First-principles data

compound & space group & system & experiment & method & result \\
\hline
trigonal Pt7Cu2 & P-31m & substitutional Ni on the Cu site, on 1 of 6 sublattice sites & - & DFT-r2SCAN & lattice constant a 4.740 angstrom; lattice parameter c 6.740 angstrom; average distance from the dopant site to its 12 nearest neighbors 2.712 angstrom; per-atom volume change ΔV/V_0 -0.005 % \\
rhombohedral Sc4IrCoNi2 & R-3m & - & - & DFT-r2SCAN & lattice constant a 4.462 angstrom; lattice parameter c 21.85 angstrom; theoretical density 7.250 g cm⁻³; average distance from each atom to its closest neighbor 2.696 angstrom; shortest interatomic distance d_min 2.689 angstrom \\
trigonal Y3AsS2 & P-3m1 & - & - & DFT-r2SCAN & lattice constant a 3.992 angstrom; lattice parameter c 9.697 angstrom; theoretical density 5.036 g cm⁻³; average distance from each atom to its closest neighbor 2.806 angstrom; mean interatomic distance between arsenic and its 6 nearest neighbouring atoms 2.838 angstrom \\
monoclinic BaIn2O4 & P2_1/m & - & - & DFT-r2SCAN & lattice constant a 6.389 angstrom; b-axis lattice constant 4.358 angstrom; lattice parameter c 8.094 angstrom; theoretical density 6.474 g cm⁻³; average distance from each atom to its closest neighbor 2.244 angstrom; cell angle beta (conventional cell) 101.2 degrees \\
FeB-type MnB & - & - & a = 5.56, b = 2.977, c = 4.145 Å (diffraction, on the paper's own axes), density 6.45 g/cm³ (orthorhombic, 298 K) & DFT-r2SCAN & lattice constant a 5.487 angstrom; b-axis lattice constant 2.956 angstrom; lattice parameter c 4.109 angstrom; theoretical density 6.552 g cm⁻³; average distance from each atom to its closest neighbor 1.978 angstrom; minimum first-shell distance around B 1.798 angstrom \\
triclinic C4H8N10O8 & P-1 & under an applied pressure of 3 GPa & C4H8N10O8 (P-1): a = 5.769, b = 7.321, c = 8.406 Å (single crystal, 296 K, single-crystal X-ray diffraction, on the paper's own axes) & r²SCAN+D3(BJ) & lattice constant a 5.606 angstrom; b-axis lattice constant 7.002 angstrom; lattice parameter c 7.656 angstrom; theoretical density 2.117 g cm⁻³; average distance from each atom to its closest neighbor 1.195 angstrom; minimum first-shell distance around C 1.310 angstrom \\
tetragonal PbCdSn2Sb4 & I-4 & +0.8% equibiaxial strain in (001) & - & DFT-r2SCAN & lattice constant a 6.871 angstrom; lattice parameter c 12.92 angstrom; theoretical density 5.686 g cm⁻³; average distance from each atom to its closest neighbor 2.882 angstrom; minimum first-shell distance around Cd 2.882 angstrom; maximum first-shell Cd–neighbour separation r_max 2.882 angstrom \\
trigonal Sr6Pt2Au & P-31m & -2.4% equibiaxial strain in (0001) & - & DFT-r2SCAN & lattice constant a 7.349 angstrom; lattice parameter c 7.303 angstrom; theoretical density 5.410 g cm⁻³; average distance from each atom to its closest neighbor 3.006 angstrom; minimum first-shell distance around Sr 2.989 angstrom; maximum first-shell Sr–neighbour separation r_max 3.139 angstrom \\
Zr3TiO8 & Cmmm & - & - & DFT-HSE06 & lattice constant a 6.757 angstrom; b-axis lattice constant 6.778 angstrom; lattice parameter c 6.358 angstrom; theoretical density 5.127 g cm⁻³; average distance from each atom to its closest neighbor 2.020 angstrom \\
tetragonal BeCo2Si & P4/mmm & - & - & DFT-r2SCAN & lattice constant a 2.677 angstrom; lattice parameter c 5.222 angstrom; theoretical density 6.879 g cm⁻³; average distance from each atom to its closest neighbor 2.293 angstrom \\
orthorhombic K2PtS2 & Immm & +3% equibiaxial strain in (010) & K2PtS2 (Immm): a = 3.59 Å (diffraction, on the paper's own axes) & DFT-r2SCAN & lattice constant a 3.725 angstrom; b-axis lattice constant 6.962 angstrom; lattice parameter c 9.684 angstrom; theoretical density 4.461 g cm⁻³; average distance from each atom to its closest neighbor 2.757 angstrom; minimum first-shell distance around K 3.298 angstrom \\
orthorhombic SnGeSi2O8 & Immm & - & - & DFT-r2SCAN & lattice constant a 5.725 angstrom; b-axis lattice constant 6.131 angstrom; lattice parameter c 6.296 angstrom; theoretical density 5.644 g cm⁻³; average distance from each atom to its closest neighbor 1.820 angstrom \\
Pt2Al3 & P-3m1 & Na substituting for Pt, 1 in 18 & - & DFT-r2SCAN & lattice constant a 4.243 angstrom; lattice parameter c 5.189 angstrom; average distance from the dopant site to its 11 nearest neighbors 2.849 angstrom; per-atom volume change ΔV/V_0 1.514 % \\
trigonal Na2ThAs2 & P-3m1 & -1.2% equibiaxial strain in (11-20) & - & DFT-HSE06 & lattice constant a 4.441 angstrom; lattice parameter c 7.501 angstrom; theoretical density 5.493 g cm⁻³; average distance from each atom to its closest neighbor 2.896 angstrom; minimum first-shell distance around Na 2.871 angstrom; maximum first-shell Na–neighbour separation r_max 3.158 angstrom \\
Pb2CdSnSe4 & R3m & -1.6% uniaxial strain along [0001] & - & DFT-HSE06 & lattice constant a 4.281 angstrom; lattice parameter c 40.88 angstrom; theoretical density 7.381 g cm⁻³; average distance from each atom to its closest neighbor 2.975 angstrom; minimum first-shell distance around Sn 3.001 angstrom; maximum first-shell Sn–neighbour separation r_max 3.002 angstrom \\
orthorhombic InAl2P3 & Imm2 & under an applied pressure of 3 GPa & - & DFT-r2SCAN & lattice constant a 3.919 angstrom; b-axis lattice constant 11.76 angstrom; lattice parameter c 5.550 angstrom; theoretical density 3.398 g cm⁻³; average distance from each atom to its closest neighbor 2.366 angstrom; minimum first-shell distance around Al 2.335 angstrom \\
cubic Rb2MnCl6 & Fm-3m & - & a = 9.82 Å (powder) & DFT-r2SCAN & lattice constant a 9.904 angstrom \\
Cu3Au-type NbIr3 & - & +1% uniaxial strain parallel to [111] & unstrained NbIr3 (L12, Pm-3m): density 18.8 g/cm³; unstrained NbIr3 (Pm-3m): a = 3.89 Å (diffraction) & DFT-r2SCAN & lattice constant a 3.908 angstrom; theoretical density 18.64 g cm⁻³; average distance from each atom to its closest neighbor 2.752 angstrom; minimum first-shell distance around Nb 2.752 angstrom; maximum first-shell Nb–neighbour separation r_max 2.774 angstrom; ⟨ε_⊥⟩ -0.181 % \\
rhombohedral Sb2Se2Te & R-3m & -3% uniaxial strain parallel to [0001] & unstrained Sb2Se2Te (hexagonal, R-3m): a = 4.12, c = 29.5 Å (single crystal, approximate, end of single-phase solid solution range) & rev-vdW-DF2 & lattice constant a 4.191 angstrom; lattice parameter c 28.12 angstrom; theoretical density 6.164 g cm⁻³; average distance from each atom to its closest neighbor 2.906 angstrom; minimum first-shell distance around Sb 2.842 angstrom; maximum first-shell Sb–neighbour separation r_max 3.162 angstrom \\
orthorhombic Sc4PSeS2 & Imma & - & - & DFT-r2SCAN & lattice constant a 7.495 angstrom; b-axis lattice constant 10.64 angstrom; lattice parameter c 7.543 angstrom; theoretical density 3.908 g cm⁻³; average distance from each atom to its closest neighbor 2.620 angstrom; mean interatomic distance between selenium and its 6 nearest neighbouring atoms 2.660 angstrom \\
orthorhombic Cd2HgZnSe3S & Pmm2 & +2.4% equibiaxial strain in (001) & - & DFT-HSE06 & lattice constant a 4.294 angstrom; b-axis lattice constant 8.686 angstrom; lattice parameter c 5.782 angstrom; theoretical density 5.849 g cm⁻³; average distance from each atom to its closest neighbor 2.541 angstrom; minimum first-shell distance around Hg 2.661 angstrom \\
TaCo2Ga & Fm-3m & - & a = 5.923 Å (Cu2MnAl type) & DFT-PBEsol & lattice constant a 5.879 angstrom; theoretical density 12.05 g cm⁻³; average distance from each atom to its closest neighbor 2.546 angstrom; shortest interatomic distance d_min 2.546 angstrom \\
trigonal ZrSn3S6Se2 & P3m1 & substitutional Te on the Se site (next to 3 Zr), on 1 of 6 sublattice sites & - & r²SCAN+D3(BJ) & lattice constant a 3.706 angstrom; lattice parameter c 24.28 angstrom; average distance from the dopant site to its 3 nearest neighbors 2.892 angstrom; per-atom volume change ΔV/V_0 1.172 % \\
infinite-layer CaCuO2 & - & substitutional Mg on the Cu site, x_Mg = 25% & - & DFT-r2SCAN & lattice constant a 3.864 angstrom; lattice parameter c 3.155 angstrom; average distance from the dopant site to its 4 nearest neighbors 1.966 angstrom; per-atom volume change ΔV/V_0 1.300 % \\
zinc-blende AgI & - & - & a = 6.473 Å (sphalerite, 298 K) & r²SCANh & lattice constant a 6.589 angstrom \\
brownmillerite-type Ca2Al2O5 & - & substitutional In on the Ca site, on 1 of 8 sublattice sites & - & DFT-HSE06 & lattice constant a 14.29 angstrom; b-axis lattice constant 5.429 angstrom; lattice parameter c 5.268 angstrom; average distance from the dopant site to its 7 nearest neighbors 2.464 angstrom; per-atom volume change ΔV/V_0 0.634 % \\
orthorhombic W2IrCu & Fmmm & - & - & DFT-r2SCAN & lattice constant a 5.299 angstrom; b-axis lattice constant 5.308 angstrom; lattice parameter c 8.175 angstrom; theoretical density 18.01 g cm⁻³; average distance from each atom to its closest neighbor 2.649 angstrom; mean interatomic distance between tungsten and its 12 nearest neighbouring atoms 2.733 angstrom \\
monoclinic GaAlS3 & Cc & +1% uniaxial strain parallel to [001] & - & DFT-r2SCAN & lattice constant a 11.30 angstrom; b-axis lattice constant 6.458 angstrom; lattice parameter c 7.109 angstrom; theoretical density 2.904 g cm⁻³; average distance from each atom to its closest neighbor 2.233 angstrom; minimum first-shell distance around S 2.185 angstrom \\
tetragonal SnSi3 & P-4m2 & under an applied pressure of 2 GPa & - & DFT-r2SCAN & lattice constant a 4.000 angstrom; lattice parameter c 5.706 angstrom; theoretical density 3.691 g cm⁻³; average distance from each atom to its closest neighbor 2.418 angstrom; minimum first-shell distance around Sn 2.542 angstrom; maximum first-shell Sn–neighbour separation r_max 2.542 angstrom \\
tetragonal In3AlSb4 & I-42m & substitutional Ga on the In site (site 2 of 2), on 1 of 12 sublattice sites & - & DFT-r2SCAN & lattice constant a 6.439 angstrom; lattice parameter c 12.82 angstrom; average distance from the dopant site to its 4 nearest neighbors 2.688 angstrom; per-atom volume change ΔV/V_0 -1.216 % \\
ZrIr2Ni & P4/mmm & - & - & DFT-r2SCAN & lattice constant a 3.930 angstrom; lattice parameter c 3.810 angstrom \\
AgAlTe2 & I-42d & at 4 GPa & AgAlTe2 (chalcopyrite, I-42d) at ambient pressure: a = 6.29, c = 11.83 Å & DFT-r2SCAN & lattice constant a 6.230 angstrom; lattice parameter c 11.78 angstrom; theoretical density 5.666 g cm⁻³; average distance from each atom to its closest neighbor 2.616 angstrom; minimum first-shell distance around Ag 2.722 angstrom; maximum first-shell Ag–neighbour separation r_max 2.722 angstrom \\